First-principles data

Task: estimate the r2SCAN+rVV10 result for cesium technetium bromide (CsTc2Br9) (space group P-6m2).
Answer: max. atomic moment 2.04 Bohr magnetons and magnetization 0.00 T

Q: What does DFT-PBEsol give for LiAsP2O7 (space group P2_1)?
A: The ΔHf is -2.04 eV/atom.

Task: estimate the MS2 result for magnesium zinc sulfide (MgZn2S3) (space group I-4m2) (remark: doubtful: it includes the strain energy of another functional's geometry).
Answer: ΔHf -1.06 eV/atom

Q: What does DFT-PBEsol give for Hg2TeS (space group P-4m2)?
A: The calculated bandgap energy is 0.00 eV.

Q: What does r2SCAN, for the best-conducting or the mean polarisation give for zirconium vanadium phosphide (ZrVP) (space group I4/mmm)?
A: The lowest plasmon energy for the electric field along the most conductive direction or averaged over directions is 19.87 eV.

Task: estimate the DFT-PBEsol result for cubic trilithium antimonide (uniaxial strain ε = -1% along [111]).
Answer: min. optical phonon freq. at Γ (imag. as negative) 180.1 1/cm

Q: What does DFT (r2SCAN) give for HfWN (space group P4/nmm)?
A: The net magnetic moment μ is 0.00 μB/atom.

Task: estimate the DFT (r2SCAN) result for intermetallic LiAl3 (space group P4/mmm).
Answer: V/N 16.3 Å³/atom

Q: What does r2SCAN+rVV10 give for MoO3 (space group C2) (remark: without LO-TO splitting)?
A: The top zone-centre optical mode is 1001 1/cm.
In experiments on MoO3 (orthorhombic alpha, Pnma), the highest zone-centre phonon is 994 cm⁻¹ (powder, micro-Raman).

Task: estimate the DFT-PBEsol result for copper beryllium phosphide (Cu2Be3P) (space group R-3m).
Answer: ρ_calc 5.11 g cm⁻³ and density of states at the Fermi level 0.31 per eV per atom

Task: estimate the DFT (r2SCAN) result for intermetallic CsNaSn2 (space group Pbca).
Answer: net magnetic moment μ 0.00 μB/atom

Q: What does PBEsol on HSE06 bands + spin-orbit coupling give for carborundum (space group P3m1) (biaxially strained by +0.75% in the (0001) plane)?
A: The directionally averaged electron mobility at room temperature is 719.9 cm²/(V s), the electron mobility at room temperature averaged over directions in the strained plane is 594.8 cm²/(V s), the electron mobility perpendicular to the strained plane at room temperature is 970.1 cm²/(V s), the Tr(μh)/3 at room temperature is 115.9 cm²/(V s), the mean μp within the strained plane at room temperature is 172.2 cm²/(V s) and the hole mobility μh normal to the plane of strain at room temperature is 3.196 cm²/(V s).
As measured, SiC (4H, P63mc) has an electron mobility of 1000 cm²/(V s) (298 K, undoped). As measured, unstrained SiC (4H, P63mc) has a hole mobility of 115 cm²/(V s) (298 K).

Task: estimate the DFT (LDA) result for half-Heusler ZrCoSb (space group F-43m).
Answer: hole effective mass (harmonic mean over directions) 1.213 mₑ

Q: What does MACE-MPA-0 (machine-learned potential) give for AlGa3N2Sb2 (space group Cm)?
A: The V/N is 19.1 Å³/atom.

Q: What does RPBE energies in a Boltzmann average over cells with 0 to 3 CO give for Pt/Pd/Ir(111), 110 °C?
A: The surface coverage of adsorbed CO is 0.25 ML.

Task: estimate the hybrid DFT (HSE06) result for silver(I) hydrosulfide (space group P2_13).
Answer: calculated bandgap energy 2.82 eV

Q: What does r2SCAN give for silicon containing 10^18.8 boron atoms per cm³ as grown in a 10^0 bar hydrogen ambient at 1200 °C?
A: The log₁₀ of the valence-band hole concentration in cm⁻³ is 18.80, the acceptor ionization energy is 0.0274 eV and the chemical potential excess over saturation is -0.489 eV.

Task: estimate the r2SCAN+rVV10 result for YGeI (space group P-3m1).
Answer: photon-energy span of the hyperbolic band 0.38 eV, chroma C* 13, L* colour parameter 69, a* 1, b* 13 and minimum plasma frequency over polarization directions 0.50 eV

Task: estimate the DFT-PBE result for Sn replacing In (site 4 of 5) in indium gallium phosphide (In5GaP6) (space group P3m1) (20% Sn-doped).
Answer: calculated HOMO-LUMO gap 0.000 eV

Task: estimate the vdW-DF-cx result for copper thiogallate (space group R-3m).
Answer: ΔHf -0.43 eV/atom

Task: estimate the DFT-PBEsol result for potassium calcium magnesium fluoride (K2CaMgF6) (space group Fm-3m).
Answer: ΔHf -3.39 eV/atom

Q: What does DFT (r2SCAN) give for strontium iron silicide (SrFe2Si2) (space group I4/mmm)?
A: The B0 is 56 GPa.

Q: What does DFT (r2SCAN) give for TbW4C4 (space group I4/m)?
A: The ΔHf is -0.19 eV/atom.

Q: What does DFT (r2SCAN) give for Zr2BN (space group Cmcm)?
A: The ΔHf is -1.37 eV/atom.